Computed values

Q: What does SevenNet-l3i5 (machine-learned potential) give for Lu6Cu2ZnAg3 (space group I4mm)?
A: The cell volume per atom is 21.4 Å³ per atom.

Q: What does r²SCAN+rVV10+SOC give for orthorhombic tungsten trioxide (space group Pbcn) (at 6 GPa)?
A: The cell volume per atom is 12.2 Å³ per atom.
When WO3 (P21/c) at ambient pressure is measured, the volume is 13.24 Å³/atom (diffraction).

Q: What does DFT-r2SCAN give for MnRuRhSb (space group F-43m)?
A: The cell volume per atom is 15.2 Å³ per atom.

Task: estimate the rVV10 result for PbBrI (space group R-3m).
Answer: cell volume per atom 38.9 Å³ per atom

Task: estimate the rev-vdW-DF2 result for Ag2InAlTe4 (space group I-4).
Answer: cell volume per atom 32.4 Å³ per atom

Q: What does PET-MAD-S 1.6+D3(BJ) (machine-learned potential) give for Rb2Zn2AsP (space group P-3m1) (2/2 superlattice)?
A: The cell volume per atom is 26.5 Å³ per atom.

Task: estimate the r²SCAN+D4 result for Ga3B4P7 (space group I-4m2) (biaxial ε∥ = -2%, (100) plane).
Answer: cell volume per atom 14.4 Å³ per atom

Q: What does DFT-r2SCAN give for Ti4Ru3In (space group P4/mmm)?
A: The cell volume per atom is 15.4 Å³ per atom.

Q: What does r²SCAN+D3(BJ)-ATM give for titanium monotelluride (space group P-6m2)?
A: The cell volume per atom is 20.9 Å³ per atom.
In the lab, TiTe (P63/mmc) shows a volume of 20.34 Å³/atom (diffraction).

Q: What does DFT-PBEsol give for CuPt-ordered Ga2PAs (space group R3m)?
A: The cell volume per atom is 21.3 Å³ per atom.

Task: estimate the DFT-r2SCAN result for CaPdGa2Sn (space group I4mm).
Answer: cell volume per atom 21.3 Å³ per atom

Task: estimate the DFT-r2SCAN result for CaRuSb2Te6 (space group Pmc21).
Answer: cell volume per atom 30.7 Å³ per atom

Q: What does DFT-r2SCAN give for K2H2SSe (space group P-1)?
A: The cell volume per atom is 24.4 Å³ per atom.

Q: What does DFT-r2SCAN give for CaPtAu3 (space group Cmcm)?
A: The cell volume per atom is 20.2 Å³ per atom.

Task: estimate the DFT-r2SCAN result for Zr2CdIn (space group Cmmm).
Answer: cell volume per atom 21.6 Å³ per atom

Q: What does DFT (LDA) give for rock-salt SrO (space group Fm-3m)?
A: The cell volume per atom is 16.4 Å³ per atom.
Measurements on SrO (Fm-3m) find a volume of 14.99 Å³/atom (diffraction).

Task: estimate the r²SCAN+rVV10 result for Rb2Ra2O3 (space group C2/m).
Answer: cell volume per atom 26.4 Å³ per atom

Task: estimate the DFT-PBEsol result for Hg3Zn3S2Se4 (space group P3m1).
Answer: cell volume per atom 24.5 Å³ per atom

Task: estimate the DFT-r2SCAN result for Ba3Hf2O5S2 (space group I4/mmm).
Answer: cell volume per atom 18.3 Å³ per atom

Q: What does SevenNet-0 (machine-learned potential) give for TaTiCo2 (space group Pmmm) (P4/mmm order)?
A: The cell volume per atom is 13.9 Å³ per atom.

Q: What does DFT-r2SCAN give for ZrGa (space group Pnma)?
A: The cell volume per atom is 19.2 Å³ per atom.
Experimentally, ZrGa (I41/amd) has a volume of 19.20 Å³/atom (diffraction).

Task: estimate the PET-OMAD-S (machine-learned potential) result for A15 Nb3Ir.
Answer: cell volume per atom 16.7 Å³ per atom
In experiments on Nb3Ir (Pm-3n), the volume is 16.92 Å³/atom (diffraction).

Task: estimate the DFT-HSE06 result for Ba3In2O6 (space group I4/mmm).
Answer: cell volume per atom 17.3 Å³ per atom
As measured, it has a volume of 17.29 Å³/atom (diffraction).

Task: estimate the DFT-PBEsol result for In2SbAs (space group P-6m2).
Answer: cell volume per atom 25.3 Å³ per atom